* Al3Sc with 3% Hf substituted for Sc: VASP (PBEsol), unrelaxed slip-plane APB energy 713 mJ/m², anti-phase boundary (APB) energy on the cross-slip plane 556 mJ/m², solute-induced change in lattice parameter -0.0880 %
* β1-HV2, +3% (001) biaxial strain, out-of-plane dimension fixed: PET-MAD-S 1.6 (machine-learned potential) total energy per atom referenced to zero strain 21.05 meV atom⁻¹, mean biaxial stress (tension positive) 11.47 GPa
* FeO (P42/mmc, #131): r2SCAN+rVV10 highest magnetic moment on any atom 3.30 Bohr magnetons, saturation magnetisation μ_0M_s 0.00 T, magnitude of the spin polarization at the Fermi level 0.0 %, FM stabilisation energy against the most favourable competing order -122.6 meV per magnetic atom [experiment: FeO (Fm-3m): ordered moment = 4.03 μB (for Fe, for the composition Fe₀.₉₉O, at 8 K, by neutron diffraction, on a powder)]
* cubic BaO3Zr: DFT-r2SCAN B0 163 GPa
* B4CoY (Cmmm, #65): DFT-r2SCAN ρ 5.58 g cm⁻³, N(EF) 0.25 per eV per atom
* S4Tl3V (I-43m, #217), Se at the S position (Se_S), site fraction 1/16: DFT-PBE (remark: doubtful: it includes the strain energy of another functional's geometry) energy of substitution 0.3 eV
* TaW (Cmmm, #65), neutral N at an interstitial site (N_i), W-rich environment, 32 atoms per supercell: DFT-r2SCAN E_form -1.2 eV
* AlLiS2(11-20) slab (P3m1, #156), 9.4 Å thick film: HSE06@PBE calculated VBM–CBM gap 3.4 eV
* S5Sc4Se, free-standing 2D crystal: DFT-PBE calculated VBM–CBM gap 1.3 eV
* Pd2Ta (Immm, #71): DFT-PBEsol density of states N(E) averaged over approximately EF ± 0.2 eV 0.584 states/eV per atom, ⟨vF⟩ 5.293 10⁵ m/s, Voigt–Reuss–Hill shear modulus 86.80 GPa, modulus of elasticity (Hill average) 231.8 GPa, Poisson's ratio (Hill) 0.335, longitudinal wave velocity of the polycrystalline aggregate 4.948 km s⁻¹
* GeI3Li (R3c, #161): r2SCAN+rVV10 ρ 4.74 g cm⁻³, decomposition energy ΔEd (compound minus competing phases) 36 meV atom⁻¹, cohesive energy 2.70 eV atom⁻¹
* Ta2WB2 (P4/mbm): DFT-r2SCAN cell volume per atom 12 A^3/atom
* Li7N8W4 (R-3m, #166): DFT-r2SCAN ρ 8.79 g cm⁻³, cohesive energy 5.07 eV atom⁻¹, N(EF) 0.07 per eV per atom
* O2Si (P3121, #152): DFT-r2SCAN ρ 2.02 g cm⁻³, decomposition energy ΔEd (compound minus competing phases) 14 meV atom⁻¹, cohesive energy 6.46 eV atom⁻¹ [experiment: O2Si (α tridymite, C2/c): density = 2270 kg/m³, or 2.27 g/cm³; O2Si (α-quartz, P3121): cohesive energy = 6.41 eV per atom]
* C2HfTa (P4/mmm, #123), N at the C position (N_C) (next to 2 Hf and 4 Ta), 25% N substitution: DFT-r2SCAN density of states N(E) averaged over approximately EF ± 0.4 eV 0.273 states/eV per atom
* Sr2LuTaO6 (R-3): r2SCAN+rVV10 net magnetization 0.0 Bohr magnetons per atom
* SiSn2Zr6 (P-62m, #189): DFT-r2SCAN net magnetization 0.0 Bohr magnetons per atom
* GaI2Y2 (P-3m1, #164): optB86b-vdW cell volume per atom 32 A^3/atom
* K3Nb5O10 (C2): DFT-r2SCAN ρ 4.87 g cm⁻³, decomposition energy ΔEd (compound minus competing phases) -3 meV atom⁻¹, cohesive energy 6.07 eV atom⁻¹, N(EF) 0.31 per eV per atom
* CKNO (Ima2, #46): r2SCAN+rVV10 ρ 2.18 g cm⁻³, cohesive energy 5.19 eV atom⁻¹
* Rh6TaTi (Fm-3m, #225): AM05 (remark: doubtful: it includes the strain energy of another functional's geometry) mixing energy relative to TiRh3 and TaRh3 in the Pm-3m structure -4.049 meV atom⁻¹
* Pt2Ta (Immm, #71): DFT-r2SCAN E_f -0.8 eV atom⁻¹
* BClS (P21/c, #14): r2SCAN+rVV10 cell volume per atom 17 A^3/atom
* BaPtAs (P213): DFT-r2SCAN net magnetization 0.0 Bohr magnetons per atom
* AgAuCl4 (C2/c, #15): DFT-r2SCAN m*_DOS,e 2.02 m₀, minimum directional electron effective mass 0.96 m₀, effective electron mass mn* in the direction of largest mass 10.22 m₀, CB to CB+1 separation ΔE at the CBM k-point 0.18 eV, DOS effective mass md* for holes 6.08 m₀, effective hole mass mh* along the direction of smallest mass 2.29 m₀
* Li5MnO3 (P21/m, #11): DFT-PBE E_f -1.6 eV atom⁻¹
* O2Ti(B), (100) surface plane, 5.8 Å thick film: vdW-DF-cx (remark: doubtful: a label or description may not fit the structure that was computed) calculated VBM–CBM gap 1.8 eV [experiment: TiO2 (TiO2 (B), C2/m): band gap = 3.0 eV (n-type)]
* As4In6PSb (Pm, #6), +1% (001) biaxial strain: PET-OMAD-S+D3(BJ) (machine-learned potential) cell volume per atom 28 A^3/atom
* KLiS (P63/mmc): DFT-PBEsol cell volume per atom 22 A^3/atom
* perovskite F3KMg (Pm-3m, #221): DFT-r2SCAN ρ 3.17 g cm⁻³, decomposition energy ΔEd (compound minus competing phases) -24 meV atom⁻¹, cohesive energy 4.62 eV atom⁻¹ [experiment: density = 3.15 g/cm³ (perovskite, single crystal, 293 K, bulk density)]
* NiCu2Pt (F-43m): EAM (force field) wavenumber of the lowest-lying optical phonon at the Brillouin zone centre (negative if imaginary) 161.5 cm^-1
* cubic Li2S, under 10 GPa: DFT-PBE B0 77 GPa [experiment: Li2S (Fm-3m) at ambient pressure: bulk modulus = 52 GPa]